As measured, Ba1 Nd2 O5 Pd1 (P4/mbm) has a volume of 14.88 Å³/atom (diffraction).
Q: What does r2SCAN give for Ba1 Nd2 O5 Pd1 in P4/mbm, tetragonal?
A: The volume is 15 Å^3/atom.

Task: estimate the PET-OMAD-S (machine-learned potential) result for La3 Pd8 Pt1 in R-3m, rhombohedral.
Answer: volume 19 Å^3/atom

Task: estimate the r2SCAN result for Ba1 Li2 O8 W2 in P21/c, monoclinic.
Answer: volume 17 Å^3/atom

Task: estimate the r2SCAN result for Zr3RuIr2 in Cmmm.
Answer: volume 18 Å^3/atom

Q: What does r2SCAN give for Cu4W3MoO16 in P1?
A: The volume is 11 Å^3/atom.

Measurements on KMo3O6(PO4)2 (P21/m) find a volume of 13.54 Å³/atom (diffraction).
Task: estimate the r2SCAN+U result for KMo3O6(PO4)2 in P21/m.
Answer: volume 14 Å^3/atom

Experimentally, unstrained KSnAs (P63mc) has a volume of 31.13 Å³/atom (diffraction).
Q: What does PBEsol give for KSnAs in P63mc (+2% biaxial strain in the (10-10) plane)?
A: The volume is 32 Å^3/atom.

In the lab, unstrained Sn (I41/amd) shows a volume of 27.06 Å³/atom (298 K, diffraction).
Task: estimate the GFN1-xTB (tight binding) result for β-Sn in I41/amd, tetragonal (+3% uniaxial strain along [110]).
Answer: volume 22 Å^3/atom